Experiment gives unstrained HfN (Fm-3m) a volume of 11.53 Å³/atom (diffraction). PBEsol gives rock salt HfN (space group Fm-3m) (ε_[111] = +0.8%, uniaxial) a mean atomic volume of 11.4 Å³ per atom.
PBEsol predicts that trigonal GeSn2 (space group P-3m1) has a mean atomic volume of 30.7 Å³ per atom.
rev-vdW-DF2 gives hexagonal WReS4 (space group P-6m2) a mean atomic volume of 17.7 Å³ per atom.
MS1 gives cubic Ni2Al3In (space group Pn-3m) a mean atomic volume of 16.1 Å³ per atom.
r2SCAN+rVV10 predicts that Ag2PtBr5 (space group Cmcm) has a mean atomic volume of 26.9 Å³ per atom.
PBEsol gives hexagonal MoN2 (space group P63/mmc) (at 5 gigapascals) a mean atomic volume of 9.2 Å³ per atom.
HSE06 gives tetragonal Hf3ZrRh2 (space group P4mm) a mean atomic volume of 18.8 Å³ per atom.
PET-OMat-S (machine-learned potential) predicts that monoclinic Y2ScPt6Pd3 (space group C2/m) has a mean atomic volume of 17.0 Å³ per atom.
r2SCAN predicts that tetragonal LaNi2SnSb (space group P4/nmm) has a mean atomic volume of 20.1 Å³ per atom.
PET-MAD-S 1.6 (machine-learned potential) predicts that tetragonal LaLuCu2O2Se2 (space group P4mm) (ε_[100] = -1.6%, uniaxial) has a mean atomic volume of 16.8 Å³ per atom.
EAM (force field) gives Mg6PtAg2 (space group P-3m1) a mean atomic volume of 20.1 Å³ per atom.
r2SCAN gives tetragonal CaMnCuAs2 (space group I-4m2) a mean atomic volume of 19.2 Å³ per atom.
In the lab, PuSe (Fm-3m) shows a volume of 24.05 Å³/atom (diffraction). BLYP gives cubic PuSe (space group Pm-3m) a mean atomic volume of 25.3 Å³ per atom.
r2SCAN gives In2Sn4Bi (space group Cmmm) a mean atomic volume of 28.5 Å³ per atom.
r2SCAN+rVV10 predicts that tetragonal La2CoSb4 (space group P-4m2) has a mean atomic volume of 27.6 Å³ per atom.
HSE06 gives monoclinic LiLu2NbO6 (space group P21/c) (+1.6% equibiaxial strain in (010)) a mean atomic volume of 12.0 Å³ per atom.
EAM (force field) predicts that rhombohedral CoAg6 (space group R-3m) has a mean atomic volume of 16.3 Å³ per atom.
r2SCAN gives Zr2Fe3Ga4 (space group Fmmm) a mean atomic volume of 15.3 Å³ per atom.
r2SCAN+rVV10 gives monoclinic Sr6Bi3P (space group P21/c) a mean atomic volume of 39.9 Å³ per atom.
Experimentally, Cu2V2O7 (C2/c) has a volume of 13.30 Å³/atom (diffraction). r2SCAN+U predicts that β-Cu2V2O7 (space group C2/c) has a mean atomic volume of 13.3 Å³ per atom.
Experiment gives GeS2 (Fdd2) a volume of 24.82 Å³/atom (diffraction). r2SCAN gives orthorhombic GeS2 (space group Fdd2) a mean atomic volume of 27.8 Å³ per atom.
r2SCAN+U+rVV10 gives rhombohedral CsRb2Mn3Cl9 (space group R-3m) a mean atomic volume of 26.5 Å³ per atom.
HSE06 gives orthorhombic VPdPt (space group Pmmm) (1/1 superlattice) a mean atomic volume of 14.1 Å³ per atom.
r2SCAN+rVV10 predicts that tetragonal Cs2PaI5Cl (space group I4mm) has a mean atomic volume of 44.7 Å³ per atom.